Computed values

r2SCAN+U shifted to the HSE06 gap run on MgVP4O12 (C2/c, no. 15) finished: direct optical absorption onset E_onset at 1 μm⁻¹ = 4.77 eV, calculated absorption onset energy minus bandgap = 0.88 eV, direct optical absorption onset E_onset at 10 μm⁻¹ = 8.67 eV, α_direct at λ = 589 nm = 0.00 per μm, limiting efficiency of a 0.5-micrometre-thick solar cell based on the direct absorption spectrum = 0.0 %
r2SCAN with HSE06 band edges run on zinc hexafluorotitanate (R-3, no. 148), Li atom occupying a Zn lattice site, in the growth that favours it most (remark: further charges may be stable) finished: formation energy (charge +1, Fermi level at VBM) = 1.51 eV, formation energy (charge 0, Fermi level at VBM) = 1.22 eV, formation energy (charge -1, Fermi level at VBM) = 3.00 eV
HSE06 run on 4H-ZnS (P63mc), I substituting for S (site 2 of 2), 1 in 16 (remark: doubtful: it includes the strain energy of another functional's geometry) finished: substitution energy E_sub = 3.0 eV
r2SCAN+U run on Pb2ZnCoO6 (R3, no. 146) finished: closest Zn–O contact distance = 2.03 Å, closest Co–O contact distance = 2.04 Å, closest Pb–O contact distance = 2.14 Å
r²SCAN run on Y2Ir2Zn (C2/c, no. 15) (remark: metallic, and in good metals electrons carry most of the heat) finished: Pugh ratio (K/G) = 2.82, P-wave velocity VP = 4.05 km s⁻¹, S-wave velocity VS = 1.99 km s⁻¹, Debye sound velocity vD = 2.23 km s⁻¹, Debye temperature (ΘD) = 244 K, amorphous limit of the lattice thermal conductivity = 0.60 W/mK
r²SCAN run on ScMgPt2 (Cmmm, no. 65) finished: calculated bandgap energy = 0.0 eV
PBEsol run on Fe5Al3 (Im-3m, no. 229) finished: calculated bandgap energy = 0.0 eV
r²SCAN run on Rb2Li3AlO4 (Ibam) finished: energy offset between the first and second valence bands = 0.26 eV
r2SCAN+rVV10 run on a-Al2O3-GeO2-SiO2-SrO (36.1 mol% SiO2, 20.5 mol% Al2O3 and 6 mol% SrO, balance GeO2) (remark: a learned potential made the glass) finished: minimum thermal conductivity κ_min at room temperature from the Cahill model = 0.99 W/mK, Cahill–Pohl κ_min in the high-temperature limit = 1.1 W/mK, longitudinal sound velocity = 5.30 km s⁻¹, vT = 3.05 km s⁻¹
r2SCAN+D3(BJ) run on Ag2LiAsTe4 (I-4) (remark: doubtful: it includes the strain energy of another functional's geometry) finished: E_form = -0.2 eV atom⁻¹
r2SCAN with HSE06 band edges run on cuprite (cuprous oxide), S atom occupying an O lattice site, in the growth that favours it most finished: formation energy (charge 0, Fermi level at VBM) = 0.99 eV
r2SCAN+rVV10 with HSE06 band edges run on AgIn2PSe2 (I-4m2), N on Se's site, in the growth that favours it most (remark: further charges may be stable) finished: formation energy (charge +1, Fermi level at VBM) = 3.98 eV, formation energy (charge 0, Fermi level at VBM) = 3.25 eV, formation energy (charge -1, Fermi level at VBM) = 3.75 eV
PBEsol run on Pt5Zn (P4/mmm) finished: density of electronic states g(E) within roughly 0.4 eV on either side of the Fermi level = 1.064 states/eV per atom
r²SCAN run on Gd5Ru2O12 (C2/m, no. 12) finished: elastic stiffness C44 = 57.2 GPa, elastic stiffness C55 = 70.6 GPa, elastic stiffness C66 = 61.1 GPa, elastic stiffness C15 = 8.8 GPa, elastic stiffness C25 = -2.3 GPa, elastic stiffness C35 = -2.9 GPa
r²SCAN run on Nb4MoS8 (P63/mmc, no. 194) finished: net magnetization = 0.0 μB/atom
r²SCAN run on LaTa3O9 (Pnma, no. 62), at 300 K finished: median group velocity of heat-carrying phonons along the direction of highest thermal conductivity = 2.4 km s⁻¹
r2SCAN+rVV10 run on Fm-3m Al(111) on R3c Ag3AsSe3(11-20) (remark: this method failed a lab check: work of separation) finished: work of separation (WoS) = 1.04 J/m²
r²SCAN run on Cs2Zn3S4(001) surface (Ibam, no. 72) finished: VBM depth below vacuum = 2.6 eV
vdW-DF-cx run on tetragonal cerium dicarbide (I4/mmm, no. 139) finished: Ce spin magnetic moment ms = 0.00 μB; vs experiment: ordered moment = 1.74 μB (for Ce, 5 K, neutron powder diffraction)
r2SCAN+rVV10 run on Ba3FeS5 (Pnma, no. 62) finished: average Bader charge of Ba = 1.49 e, average Bader charge of Fe = 1.12 e, average Bader charge of S = -1.12 e
r²SCAN run on V3Rh4Pt (Pmma, no. 51) finished: E_form = -0.4 eV atom⁻¹
HLE16 run on CsCl2 (I4/mmm) finished: direction-averaged optical dielectric constant = 2.664, long-wavelength index of refraction (isotropic average) = 1.632, birefringence n∥ − n⊥ relative to the optic axis = 0.659
r²SCAN run on Ba2IrAgC (P4/mmm, no. 123) finished: volume = 27 A^3/atom
r²SCAN run on Sc2Se2S (Immm, no. 71) finished: root mean square displacement (RMSD) of S along the crystallographic a axis at 298 K = 0.076 Å, b-axis RMS displacement of S at 298 K = 0.132 Å, r.m.s. amplitude of thermal vibration of S along the c-axis at T = 298 K = 0.085 Å